Values from experiment

| formula | unit cell volume [Å³], lab-measured |
|---|---|
| UAsS (ZrSiS type, P4/nmm, 6 atoms per cell) | 123 |
| CsFeF3 (P63/mmc, Z = 6, diffraction) | 489 |